Computed values

AlSb<sub>3</sub>Sr<sub>3</sub> (space group Pnma, no. 62) | r2SCAN+rVV10 | mean atomic volume: 33.3 Å³/atom
NbZr3C2N2 (space group Cmmm) | GGA-PBEsol | mean atomic volume: 11.8 Å³/atom
Hf<sub>2</sub>Pt<sub>3</sub>Rh<sub>3</sub>Zr<sub>4</sub> (space group Pmmn, no. 59), 2/2 SL | PET-MAD-S 1.6 (machine-learned potential) | mean atomic volume: 18.5 Å³/atom
Ge<sub>3</sub>In<sub>3</sub>Li<sub>2</sub> (space group P3m1, no. 156) | r²SCAN | mean atomic volume: 23.0 Å³/atom
Al<sub>3</sub>InP<sub>2</sub>Sb<sub>2</sub> (space group Cm, no. 8) | PET-MAD-S 1.6 (machine-learned potential) | mean atomic volume: 26.0 Å³/atom
CdO<sub>10</sub>Ti<sub>4</sub>Zn (space group Amm2, no. 38) | SG4 | mean atomic volume: 13.9 Å³/atom
Al<sub>6</sub>Cd<sub>4</sub>O<sub>12</sub>Se (space group I-43m, no. 217) | r²SCAN | mean atomic volume: 15.3 Å³/atom
BaO<sub>4</sub>Tb<sub>2</sub> (space group C2/m, no. 12) | r²SCAN | mean atomic volume: 15.9 Å³/atom
As<sub>2</sub>BrCa<sub>4</sub>H (space group R-3m, no. 166) | r²SCAN | mean atomic volume: 25.6 Å³/atom
MnZrF6 (space group R-3) | r²SCAN | mean atomic volume: 17.3 Å³/atom
Ir<sub>2</sub>MgTa (space group I4/mmm, no. 139) | r²SCAN | mean atomic volume: 15.4 Å³/atom
MnICl (space group P21/m) | r2SCAN+U+rVV10 | mean atomic volume: 29.6 Å³/atom
Al<sub>5</sub>Ge<sub>4</sub>Rh<sub>2</sub>Y<sub>6</sub>Zn (space group Amm2, no. 38) | r²SCAN | mean atomic volume: 19.7 Å³/atom
Ca<sub>2</sub>CdPt<sub>2</sub> (space group Immm, no. 71) | GGA-PBEsol | mean atomic volume: 21.7 Å³/atom
LuMn<sub>2</sub>Si<sub>2</sub> (space group I4/mmm, no. 139) | r²SCAN (remark: doubtful) | mean atomic volume: 15.2 Å³/atom
PtSSc<sub>2</sub> (space group Cmcm, no. 63) | r²SCAN | mean atomic volume: 18.5 Å³/atom
Na<sub>2</sub>O<sub>3</sub>Si (space group Cmc2<sub>1</sub>, no. 36) | r²SCAN | mean atomic volume: 12.7 Å³/atom; vs experimental value: volume = 12.58 Å³/atom (diffraction)
Fe3InSnS2 (space group R-3m) | r²SCAN | mean atomic volume: 16.9 Å³/atom
InIr<sub>2</sub>Zr (space group Pmmm, no. 47) | vdW-DF3-opt1 | mean atomic volume: 17.1 Å³/atom
Ti2Fe3As2 (space group R3m) | r²SCAN | mean atomic volume: 12.8 Å³/atom
FKO<sub>5</sub>SrV<sub>2</sub> (space group P4/mmm, no. 123) | r²SCAN | mean atomic volume: 11.5 Å³/atom
Ge<sub>2</sub>In<sub>4</sub>La<sub>3</sub> (space group C2/m, no. 12) | LDA | mean atomic volume: 26.1 Å³/atom
Ag<sub>5</sub>Ba<sub>6</sub>Mg (space group Cmmm, no. 65) | r²SCAN | mean atomic volume: 35.1 Å³/atom
In<sub>3</sub>LaO<sub>12</sub>Y<sub>4</sub> (space group P-1, no. 2) | MACE-MPA-0 (machine-learned potential) | mean atomic volume: 14.2 Å³/atom
C6H8CdCl2N2 (space group P21/m) | r2SCAN+rVV10 | mean atomic volume: 11.4 Å³/atom; vs experimental value: volume = 11.86 Å³/atom (293 K, diffraction)
Hg3ZnS4 (space group Cmcm) | r²SCAN | mean atomic volume: 25.4 Å³/atom
C<sub>8</sub>MoNb<sub>4</sub>Si<sub>3</sub> (space group P3m1, no. 156) | PET-OMAD-S (machine-learned potential) | mean atomic volume: 12.5 Å³/atom
NbMn4Zn (space group F-43m) | r²SCAN | mean atomic volume: 13.5 Å³/atom
PdTe<sub>5</sub>Y<sub>6</sub> (space group C2/m, no. 12) | r2SCAN+rVV10 | mean atomic volume: 28.7 Å³/atom
Au3Ni4 (space group C2/m), no spin | GGA-PBEsol | mean atomic volume: 13.2 Å³/atom
GaHf<sub>6</sub>N<sub>3</sub> (space group P2<sub>1</sub>/m, no. 11) | r²SCAN | mean atomic volume: 15.3 Å³/atom
Li<sub>2</sub>O<sub>2</sub>Pd (space group Immm, no. 71) | r²SCAN | mean atomic volume: 10.3 Å³/atom; vs experimental value: volume = 10.41 Å³/atom (diffraction)